DFT results

Ta$_5$C$_3$P$_2$ (R$\bar{3}$m) (uniaxially strained by +1.5% along [0001]) was studied in PET-OMat-S (machine-learned potential), where its volume equals 13.1 Å³ per atom.
CuAlSeS (I2$_1$2$_1$2$_1$) was studied in r²SCAN, where its elastic constant (C11) equals 106 GPa, its elastic constant (C12) equals 64.0 GPa, its elastic constant (C13) equals 66.4 GPa, its elastic constant (C22) equals 108 GPa, its elastic constant (C23) equals 66.1 GPa and its elastic constant (C33) equals 111 GPa.
the bismuth gallium sulfide BiGa$_2$S$_4$ (P4/nnc) (T/K = 300) was studied in r²SCAN, where its lattice thermal conductivity (a) equals 3.2 W/(m K), its lattice thermal conductivity (b) equals 3.2 W/(m K) and its lattice thermal conductivity (c) equals 7.4 W/(m K).
Be2SiO4 (Pc) was studied in HSE06, where its calculated least direct gap equals 7.98 eV. In the lab, Be2SiO4 (R-3) shows a band gap of 8.5 eV (single crystal, 300 K, estimate from VUV reflection and luminescence excitation spectra).
Within r²SCAN+U, Li2MoO3 (C2/m) is found to have an electron density of states mass of 1.6 m_e, an effective density of conduction states at 300 K of 5.2e+19 per cm³, a distance to the next conduction band of its spin of 0.17 eV, a hole mass of 4.8 m_e, a hole density of states mass of 9.5 m_e and an effective density of valence states at 300 K of 7.4e+20 per cm³.
Ti$_5$ZnAl$_2$ intermetallic (I4/mmm) was studied in r²SCAN, where its mean Bader charge (Ti) equals 0.63 e, its mean Bader charge (Zn) equals -1.46 e and its mean Bader charge (Al) equals -0.83 e.
Within r²SCAN, the magnesium iron boride MgFeB$_4$ (Pbam) is found to have a bulk modulus of 207 GPa.
Within r²SCAN, CaGeSeO$_6$ (P312) is found to have a mean on site force constant (Ca) of 116 N/m, a mean on site force constant (Ge) of 471 N/m, a mean on site force constant (Se) of 705 N/m and a mean on site force constant (O) of 271 N/m.
Cu$_2$MnZr$_8$(PO$_4$)$_{12}$ (P$\bar{1}$) was studied in r²SCAN+U, where its electron density of states mass equals 4.8 m_e, its effective density of conduction states at 300 K equals 2.6e+20 per cm³, its distance to the next conduction band of its spin equals 0.22 eV, its distance to the conduction bottom of the other spin equals 0.30 eV, its hole density of states mass equals 19 m_e and its effective density of valence states at 300 K equals 2e+21 per cm³.
SrMnSnBr6 (P-31c) was studied in r²SCAN+U+rVV10, where its electron density of states mass equals 1.1 m_e, its effective density of conduction states at 300 K equals 2.8e+19 per cm³, its distance to the next conduction band of its spin equals 0.30 eV, its hole mass equals 1.5 m_e, its hole density of states mass equals 2.5 m_e and its effective density of valence states at 300 K equals 9.7e+19 per cm³.
Within r²SCAN, Sc$_4$GeN$_3$ (P6$_3$/mmc) is found to have a resistivity at 300 K of a square wire 8 nm wide in r2SCAN, with any correction for spin-orbit coupling of 43.9 μΩ cm, a Drude lifetime of the electrons at 300 K in r2SCAN, with any correction for spin-orbit coupling of 13.2 fs, a phonon-limited resistivity at 77 K by Ziman's formula in r2SCAN, with any correction for spin-orbit coupling of 6.76 μΩ cm, a plasma energy in r2SCAN, with any correction for spin-orbit coupling of 3.37 eV, a rise of the phonon-limited resistivity with temperature at 300 K of 0.358 % per K and a ratio of the highest to the lowest resistivity by direction in r2SCAN, with any correction for spin-orbit coupling of 9.24.
Within HSE06 + spin-orbit coupling, hexagonal diamond Si (P6$_3$/mmc) is found to have a undoped Seebeck coefficient (600 K) of -254 μV/K and a undoped Seebeck coefficient (900 K) of -199 μV/K.